compound	space group	theory	volume [A^3/atom]	lab value
AlGaSr₂S₅	Cmc2₁, orthorhombic	r2SCAN meta-GGA	22	-
C₅H₇NO₅S	P2₁/c, monoclinic	r2SCAN+rVV10	10	volume = 10.17 Å³/atom (100 K, diffraction)
RhNi₄La₂Si₃	P4̄m2, tetragonal	r2SCAN meta-GGA	16	-
SnGa₃Y₄	Pmm2, orthorhombic	PET-OMat-S (machine-learned potential)	25	-